HSE predicts that the Co 2p3/2 core level of fluorite-type cobalt disilicide in Fm-3m, #225 has a binding energy with respect to E_F of 776.42 eV.
r²SCAN gives orthorhombic Y3ScGa2 in Ibam, #72 an average partial charge on yttrium by Bader partitioning of 1.31 e, an average partial charge on scandium by Bader partitioning of 1.11 e and an average partial charge on gallium by Bader partitioning of -2.52 e.
r2SCAN+rVV10 gives hexagonal InGaO3(0001) with a cubic CsBr(110) overlayer, lattice match 2 a work of separation per unit area of 0.345 J/m2, a minimum distance across the interface d_min of 2.45 Å and a potential step due to the interface dipole of -1.55 eV.
BLYP predicts that rhombohedral NaS (disodium disulfide) in R3m, #160 has an atomic volume of 24.6 Å3/atom. In experiments on NaS (R-3m), the volume is 26.23 Å³/atom (diffraction).
r²SCAN predicts that tetragonal Sr2NiPd3Sn4 in P-4m2, #115 has a Sr 4d contribution to N(E_F) in states per eV per Sr atom of 0.44, a Ni 3d contribution to N(E_F) in states per eV per Ni atom of 0.72, a Pd 4d contribution to N(E_F) in states per eV per Pd atom of 0.24, a Sn 5s contribution to N(E_F) in states per eV per Sn atom of 0.054 and a Sn 5p contribution to N(E_F) in states per eV per Sn atom of 0.52.
r²SCAN gives tetragonal Y5As4S in I4/m, #87 a stiffness coefficient c16 of 18.4 GPa.
r2SCAN+rVV10 with HSE06 band edges predicts that the oxygen vacancy (V_O) in ethylene glycol (C2H6O2) (site 4a at 0.01 0.65 0.89) (remark: Its formation energy is below zero at every Fermi level, so either the crystal takes up this defect in bulk, or a competing phase that would limit it isn't listed) has an unpaired-electron count n_unp at a net charge of +2 of 0.00, an unpaired-electron count n_unp at a net charge of 0 of 0.00 and an unpaired-electron count n_unp at a net charge of -1 of 1.
r²SCAN gives Pt2TaAl in P4/mmm a width of the hyperbolic region of 0.00 eV and a mean imaginary part of the interband dielectric function from 800 to 2500 nm of 31.
r2SCAN+rVV10 gives monoclinic BaAl4Se7 in Pc, #7 (at 300 K) an a-axis lattice thermal conductivity of 0.57 W/m-K, a κ_ph ∥ b of 0.49 W/m-K and a κ_L along c of 0.47 W/m-K.
r²SCAN predicts that monoclinic Ag7TeSe3 in Cm, #8 has an electric field gradient V_zz at Te of -20.7 ×10²¹ V/m² and a tellurium electric field gradient (EFG) asymmetry parameter of 0.03.
HSE gives wakefieldite (yttrium vanadate) (temperature: 300) a HSE06 BTE lattice thermal conductivity κ_L in the best-conducting direction at 300 K of 11.37 W/m-K, an average lattice thermal conductivity without isotope scattering at 300 K from the Boltzmann transport equation using HSE06 of 8.92 W/m-K, a 4ph share of the total scattering rate of heat-carrying phonons at 300 K (HSE06 phonon BTE) of 7.3 %, a phonon mean free path at which the normalized cumulative κ_L reaches 0.5 (BTE with HSE06, T = 300 K) of 22.1 nm, a κ_ph(300 K) along a from HSE06 Boltzmann transport calculations of 7.68 W/m-K and a κ_ph,b (300 K, HSE06 BTE) of 7.68 W/m-K. In the lab, it shows a thermal conductivity of 8.9 W/(m K) (in the basal plane, 295 K, quasi-one-dimensional flash method).
r²SCAN gives orthorhombic MgP2 in Cmc2_1, #36 an atomic volume of 21.6 Å3/atom.